Simulation summary

| compound | space group | case | method | remark | result | experiment |
|---|---|---|---|---|---|---|
| GaInB2N4 | I-42m, tetragonal | - | r2SCAN meta-GGA | - | cell length a 4.088 Å; unit-cell parameter c 8.834 Å; mass per unit volume 5.899 g/cm3; mean nearest-neighbour distance 1.750 Å; d_min(In–first shell) 2.066 Å; maximum first-shell In–neighbour separation r_max 2.066 Å | - |
| Nb2BaO6 | C2/m, monoclinic | - | DFT (PBEsol) | - | cell volume per atom 15 Å^3/atom | Nb2BaO6 (P21/c): volume 13.86 Å³/atom (diffraction) |
| AuMoZr2 | P4/mmm, tetragonal | strained +2.25% in shear between [100] and [001] | PET-MAD-S 1.6 (machine-learned potential) | - | lowest ω_opt(Γ) (< 0 if imaginary) 93.60 1/cm | - |
| SnCoY(101) surface | Pnma, orthorhombic | - | r2SCAN meta-GGA | - | surface energy per unit area 1.1 J m⁻² | - |
| Cu2GdO4 | I4_1/a, tetragonal | - | HSE06 hybrid DFT | - | calculated smallest valence-to-conduction band separation at the same k-point 1.90 eV | - |
| CuZr6Se2 | P-62m, hexagonal | - | r2SCAN meta-GGA | - | reflectivity for light of wavelength 450 nm 52 %; reflectivity for light of wavelength 550 nm 55 %; reflectivity for light of wavelength 633 nm 56 %; reflectivity for light of wavelength 650 nm 56 % | - |
| PdIr2Rh4 | R-3m, rhombohedral | - | r2SCAN meta-GGA | - | reflectivity for light of wavelength 450 nm 76 %; reflectivity for light of wavelength 550 nm 81 %; reflectivity for light of wavelength 633 nm 81 %; reflectivity for light of wavelength 650 nm 81 % | - |
| PdCuTeO6 | C2/c, monoclinic | - | r2SCAN+U | - | cell volume per atom 11 Å^3/atom | - |
| CuAg3S2 | I4_1/a, tetragonal | +1.6% biaxial strain parallel to (001), zero out-of-plane strain | r2SCAN meta-GGA | doubtful | imaginary part of the refractive index at 589 nm 0.471 | - |
| Sn2Rh | I4/mcm, tetragonal | - | PBE0 | - | cell length a 6.440 Å; unit-cell parameter c 5.600 Å | a = 6.412, c = 5.655 Å (high-temperature form, CuAl2 type (C16), X-ray diffraction) |
| Ba3As2P | P-62m | - | r2SCAN+rVV10 | - | shear modulus μ 19 GPa; Young's modulus (Y) 49 GPa | - |
| double perovskite Ti2FeCaO6 | - | - | r2SCAN+U | - | conduction-band effective mass 1.00 m_0 | - |
| Zr2CaSrO6 | P4/mmm, tetragonal | - | r2SCAN meta-GGA | - | calculated E_gap 3.9 eV | - |
| In2O3 | Pbcn | Zn on In's site | HSE06 hybrid DFT | - | E(2+/1+) - E_VBM 0.15 eV; E_CBM - E(2+/1+) 2.33 eV; E(1+/1-) - E_VBM 1.11 eV; E_CBM - E(1+/1-) 1.36 eV | - |
| R-3c AlF3(11-20) on Pm-3m ScF3(110), fit 2 | - | - | r2SCAN+rVV10 | - | W_sep 1.41 J m⁻²; shortest interatomic distance across the interface 1.79 Å; interface dipole potential step ΔV 0.494 eV | - |
| RbOH | Cmc2_1, orthorhombic | - | r2SCAN meta-GGA | - | hole mass along the a-axis 1.7 m_0; m_h* (∥ c) 2.4 m_0 | - |
| high-temperature tetragonal NbPO5 | - | (100) biaxial strain, ε = +0.8% | r2SCAN meta-GGA | - | strain energy E_s 1.155 meV per atom; average of the two in-plane principal stresses (tension taken as positive) 1.862 GPa | - |
| Ti2Fe2Ni2GaAl | P-4m2 | - | r2SCAN meta-GGA | - | shear modulus μ 93.2 GPa; Young's modulus (Y) 236 GPa; Poisson's ratio σ 0.26; mass per unit volume 7.00 g/cm3; bulk modulus of elasticity 166 GPa; universal anisotropy index A^U 0.38 | - |
| W5Ti(010) surface | Cmmm, orthorhombic | terminated by 2 W, with 2 W beneath and, on the other side, TiW-terminated, with 2 W beneath | r2SCAN meta-GGA | - | average surface energy of the two slab faces 3.85 J m⁻²; mean direction-averaged surface stress (tensile positive) 2.6 N/m | - |
| PtCu2Y2SrBa2O10 | C2/m, monoclinic | - | r2SCAN meta-GGA | - | rms displacement of Ba along the a axis at 298 K 0.072 Å; RMS atomic displacement (Ba, b axis, 298 K) 0.081 Å; Ba c-axis RMS displacement at 298 K 0.114 Å; rms displacement of Sr along the a axis at 298 K 0.079 Å; RMS atomic displacement (Sr, b axis, 298 K) 0.078 Å; Sr c-axis RMS displacement at 298 K 0.091 Å | - |
| ZnBa2N2 | I4/mmm, tetragonal | lithium-on-zinc substitution, in the growth limit that most favours this defect | r2SCAN with HSE06 band edges | - | formation energy for E_F in the middle of the band gap 1.36 eV | - |
| NbBiO4 | I4_1/a, tetragonal | - | r2SCAN meta-GGA | - | Frohlich constant for electrons 3.07; electron polaron binding energy E_p 177 meV; m*_pol (electron) 3.1 m_0; hole–LO-phonon Fröhlich coupling α_h 3.13; binding energy of the hole polaron 182 meV | - |
| crystalline TiZrN2/ZrO2, with 7 O/nm² at the interface | - | - | r2SCAN with HSE06 band edges | a learned potential made the glass; doubtful | hole injection barrier 3.308 eV | - |
| Sc2Te2Se | Cc, monoclinic | - | HSE06 hybrid DFT | - | lowest ω_opt(Γ) (< 0 if imaginary) 59.75 1/cm | - |
| Fe12As5 | R32 | - | r2SCAN meta-GGA | - | net magnetization 1.7 μ_B/atom | - |
| V3NiS6 | P-1, triclinic | - | r2SCAN meta-GGA | has imaginary modes | most negative vibrational frequency of the lattice -148 1/cm; phonon cut-off frequency ν_max 391 1/cm | - |
| R-3m Ti8C5(0001) on R3m Sb2TeSe2(0001) | - | - | r2SCAN+rVV10 | this method failed a lab check: work of separation | W_sep 2.67 J m⁻² | - |
| SiAsS3 | C2/m, monoclinic | CB electrons | HSE06 + SOC | - | maximum power factor per unit relaxation time (PF/τ) at 300 K 10 ×10¹⁰ W/(m K² s); maximum power factor per unit relaxation time (PF/τ) at 600 K 23 ×10¹⁰ W/(m K² s); maximum power factor per unit relaxation time (PF/τ) at 900 K 38 ×10¹⁰ W/(m K² s) | - |
| BiNiPd6 | P4/mmm, tetragonal | - | AM05 | - | net magnetization 0.2 μ_B/atom | - |
| SrSnO3 | Cmcm | La on Sr's site | HSE06 hybrid DFT | - | E(1+/0) - E_VBM 4.09 eV; E_CBM - E(1+/0) 0.03 eV | - |
| Cu2C2N2SeS | Pm, monoclinic | - | r2SCAN meta-GGA | - | cell volume per atom 18 Å^3/atom | - |
| BaW2TeO9 | P21 | holes | r2SCAN + SOC | The holes are so heavy that they may hop rather than move in bands, which the calculation assumes | thermopower at 300 K for a doping level of 1e+18 cm⁻³ 704 μV/K; thermopower at 300 K for a doping level of 1e+19 cm⁻³ 506 μV/K; thermopower at 300 K for a doping level of 1e+20 cm⁻³ 308 μV/K; thermopower at 300 K for a doping level of 1e+21 cm⁻³ 117 μV/K | - |